Simulation summary

Q: What does DFT-LDA give for Pd$_{8}$CuCo (Cmmm, #65)?
A: The mean density of states in a window of roughly ±0.2 eV centred on E$_{F}$ is 1.693 states/eV per atom, the electron spin polarization in an energy window around E$_{F}$ is -35.40 % and the largest on-site spin moment is 2.031 Bohr magnetons.

Q: What does r2SCAN meta-GGA give for calcium tartrate (CaH$_{4}$C$_{4}$O$_{6}$) (C222$_{1}$, #20)?
A: The wavenumber of the most intense Raman band is 3253 1/cm, the % of total integrated Raman intensity in the dominant peak is 19, the Raman scattering efficiency S of the strongest mode is 76 ×10⁻⁹ per cm per sr, the differential Raman cross section per unit volume summed over all lines is 400 ×10⁻⁹ per cm per sr and the mean optical dielectric constant is 2.71.

Task: estimate the r2SCAN meta-GGA result for Cr2CoIr (P4/mmm).
Answer: Co–Ir nearest-neighbor distance 2.59 Å and distance between nearest chromium atoms 2.59 Å

Task: estimate the r2SCAN meta-GGA result for Ta$_{3}$NpK$_{4}$O$_{12}$ (Im$\bar{3}$m, #229).
Answer: net magnetization 0.087 T

Task: estimate the PBE0-1/3 result for Zn substituting for Al (site 2 of 2) in BaAl4O7 (C2/c) (1 in 8).
Answer: calculated widest DOS gap near the Fermi level E$_{F}$ 4.335 eV, calculated energy of the lowest unoccupied state relative to the highest occupied state 0.000 eV, total magnetic moment per cell 1 Bohr magnetons and largest on-site spin moment 0.252 Bohr magnetons

Q: What does r²SCAN + SOC give for YbZnPb (P63mc) (remark: The undoped crystal's own electrons and holes change the coefficient by 10 μV/K or more up to 10²¹ per cm³ at 300 K, up to 10²¹ at 600 K and up to 10²¹ at 900 K, and the second set's often at heavier doping and lower temperature too. Those values, of which some even have their sign reversed, hang on the overlap, and on giving electrons and holes the same relaxation time. r2SCAN can close a real gap)?
A: The intrinsic Seebeck coefficient at 300 K is -57 μV K⁻¹, the intrinsic Seebeck coefficient at 600 K is -69 μV K⁻¹ and the intrinsic Seebeck coefficient at 900 K is -69 μV K⁻¹.

Task: estimate the r2SCAN meta-GGA result for Fe$_{4}$La$_{3}$Si$_{4}$ (I$\bar{4}$3m, #217).
Answer: crystallographic density D$_{x}$ 6.01 g cm⁻³

Q: What does r²SCAN-L give for Ca2Mg3Cu2 (C2/m) (remark: doubtful: it includes the strain energy of another functional's geometry)?
A: The formation energy per atom is -0.13 eV per atom.

Q: What does r2SCAN meta-GGA give for the (001) surface plane of CoMn$_{3}$B$_{4}$ (Pm, #6) (terminated by Co over B and, on the other side, terminated by Mn over B)?
A: The average surface energy is 2.75 J/m^2 and the tensile surface stress averaged over both faces and all in-plane directions is 0.4 N/m.

Q: What does r2SCAN meta-GGA give for Ru$_{5}$VSc$_{2}$B$_{2}$ (P4/mbm, #127)?
A: The B 2p electron count per atom (filled states) is 2.4 and the E$_{F}$-referenced center of mass of the occupied B 2p partial DOS is -3.95 eV.

Q: What does r2SCAN meta-GGA give for Ga$_{2}$Zn$_{3}$Y$_{2}$ (C2/m, #12)?
A: The stiffness matrix element C$_{11}$ is 159 GPa, the stiffness matrix element C$_{12}$ is 50.9 GPa, the stiffness matrix element C$_{13}$ is 32.8 GPa, the stiffness matrix element C$_{22}$ is 161 GPa, the stiffness matrix element C$_{23}$ is 44.7 GPa and the stiffness matrix element C$_{33}$ is 156 GPa.

Task: estimate the r2SCAN meta-GGA result for AlPt$_{2}$Li$_{4}$Ge (P$\bar{4}$m2, #115).
Answer: platinum 5d density of states at the Fermi energy per eV per platinum atom 0.30, aluminum 3p density of states at the Fermi energy per eV per aluminum atom 0.61, germanium 4s density of states at the Fermi energy per eV per germanium atom 0.047 and germanium 4p density of states at the Fermi energy per eV per germanium atom 0.71

Q: What does r2SCAN meta-GGA give for Ba2SrUO6 (R-3) (remark: has imaginary modes)?
A: The optical permittivity ε$_{opt}$ is 3.90, the ionic contribution to the dielectric constant is 17.3, the index of refraction (n) is 1.97, the linear birefringence is 0.027, the electronic zero-frequency reflectivity R(0) is 0.107 and the electronic polarizability is 20.5 Å³ per formula unit.

Q: What does r2SCAN meta-GGA give for Ni$_{5}$ScP$_{2}$ (Immm, #71)?
A: The K$_{0}$ is 187 GPa.

Task: estimate the HISS result for Cd$_{5}$Se$_{4}$Te (R3m, #160).
Answer: calculated min. direct gap 1.168 eV
Experimentally, CdSe0.8Te0.2 (alloy, P63mc) has a band gap of 1.56 eV (film, optical absorption).

Q: What does r2SCAN meta-GGA give for Y2Pd3Si2 (C2/m)?
A: The mean imaginary dielectric constant ε₂ due to interband transitions at wavelengths of 800 to 2500 nm is 32.

Task: estimate the r2SCAN meta-GGA result for MgCa$_{2}$As$_{2}$ (Cmc2$_{1}$, #36).
Answer: index of refraction for a-polarized light 2.797, refractive index for polarisation parallel to the b-axis 2.791 and n (E ∥ c) 2.778

Q: What does r2SCAN meta-GGA give for GaAuNi (Cmcm, #63)?
A: The V/N is 14.6 Å3/atom.

Task: estimate the DD-RSH-CAM result for Hg$_{2}$MgTe$_{3}$ (Imm2, #44) (at 4 GPa).
Answer: calculated VBM–CBM gap 1.45 eV

Q: What does SevenNet-l3i5 (machine-learned potential) give for Bi$_{3}$GaAl$_{2}$Cs$_{3}$H$_{3}$ (R3, #146)?
A: The shear sound speed (polycrystalline) is 1.178 km/s and the Debye temperature from elastic wave velocities is 122.9 K.

Q: What does HSE06 hybrid DFT give for the S-Si pair ($\mathrm{S_{O}}$–$\mathrm{Si_{Ga}}$) in β-gallium(III) oxide (C2/m, #12)?
A: The metastable (4+/3+) level relative to the valence band maximum is 0.36 eV, the metastable (4+/3+) level's depth below the conduction band minimum is 3.82 eV, the metastable (3+/2+) level relative to the valence band maximum is 1.72 eV, the metastable (3+/2+) level's depth below the conduction band minimum is 2.47 eV, the metastable (2+/+) level relative to the valence band maximum is 0.65 eV and the metastable (2+/+) level's depth below the conduction band minimum is 3.53 eV.

Task: estimate the r2SCAN meta-GGA result for the (001) surface plane of In$_{6}$PtSr (P4/mmm, #123) (terminated by a half-occupied layer of Sr over In).
Answer: surface energy γ 0.62 J/m^2

Task: estimate the r2SCAN meta-GGA result for delafossite silver indium oxide.
Answer: distance to the convex hull 0.0 meV per atom, cohesion energy 3.98 eV per atom and crystallographic density D$_{x}$ 7.17 g cm⁻³

Q: What does r2SCAN meta-GGA give for the (21$\bar{3}$1) surface plane of ε-Fe2N-type tungsten semicarbide?
A: The work function is 4.36 eV.
When W2C (phase not stated) is measured, the work function is 4.58 eV (thermionic emission).

Q: What does r²SCAN with HSE06 band edges give for F on O's site in SrGeO3 (P-1) (site 2i at 0.04 0.41 0.4, in the growth that favours it most)?
A: The defect formation energy ΔH$_{D}$,q (q = +1, E$_{F}$ = E$_{V}$) is -2.25 eV, the defect formation energy ΔH$_{D}$,q (q = 0, E$_{F}$ = E$_{V}$) is 1.78 eV and the defect formation energy ΔH$_{D}$,q (q = -1, E$_{F}$ = E$_{V}$) is 5.21 eV.

Task: estimate the r2SCAN meta-GGA result for Zn$_{2}$RhCa$_{8}$ (C2/m, #12) (remark: metallic, and in good metals electrons carry most of the heat).
Answer: K/G 2.67, longitudinal wave velocity 3.77 km/s, S-wave velocity V$_{S}$ 1.89 km/s, Debye-averaged speed of sound 2.12 km/s, θ$_{Debye}$ 202 K and κ$_{min}$ 0.43 W m⁻¹ K⁻¹

Q: What does r²SCAN+D3(BJ) give for CaPS3 (R-3)?
A: The formation energy per atom is -1.27 eV per atom.

Task: estimate the r2SCAN meta-GGA result for Ga$_{4}$AgIrSc$_{2}$ (Amm2, #38).
Answer: stiffness matrix element C$_{44}$ 40.6 GPa, stiffness matrix element C$_{55}$ 65.4 GPa and stiffness matrix element C$_{66}$ 84.4 GPa

Task: estimate the r²SCAN+rVV10 result for Np$_{3}$YNa$_{4}$Se$_{8}$ (R$\bar{3}$m, #166).
Answer: distance to the convex hull 1 meV per atom, cohesion energy 4.63 eV per atom and crystallographic density D$_{x}$ 6.02 g cm⁻³

Task: estimate the r2SCAN meta-GGA result for Nb$_{4}$SrO$_{11}$ (P6$_{3}$22, #182).
Answer: distance to the convex hull 0.0 meV per atom, cohesion energy 6.70 eV per atom and crystallographic density D$_{x}$ 5.00 g cm⁻³

Task: estimate the HSE06 hybrid DFT result for Zn on Ga's site next to Zn on Ga's site in zinc-blende GaP (F-43m).
Answer: binding energy E$_{b}$ (energy cost of separating the pair) for ($\mathrm{Zn_{Ga}}$–$\mathrm{Zn_{Ga}}$)$^{×}$ formed from $\mathrm{Zn_{Ga}}$′ + $\mathrm{Zn_{Ga}}$′ + 2 h⁺ 0.12 eV, binding energy E$_{b}$ (energy cost of separating the pair) for ($\mathrm{Zn_{Ga}}$–$\mathrm{Zn_{Ga}}$)′ formed from $\mathrm{Zn_{Ga}}$′ + $\mathrm{Zn_{Ga}}$′ + h⁺ 0.02 eV and binding energy E$_{b}$ (energy cost of separating the pair) for ($\mathrm{Zn_{Ga}}$–$\mathrm{Zn_{Ga}}$)′′ formed from $\mathrm{Zn_{Ga}}$′ + $\mathrm{Zn_{Ga}}$′ -0.35 eV

Q: What does DFT (PBEsol) give for ZnCdGe$_{2}$Sb$_{4}$ (I$\bar{4}$, #82) (remark: without LO-TO splitting)?
A: The highest Γ-point phonon frequency is 218 1/cm.